Calculated properties

LiV2O4 spinel / SCAN / volume per atom: 9.8 A^3/atom [observed: volume 10.00 Å³/atom (295 K, diffraction)]
Cu4AlGa3O8 (P1) / HSE12 / calculated E_g^dir: 1.964 eV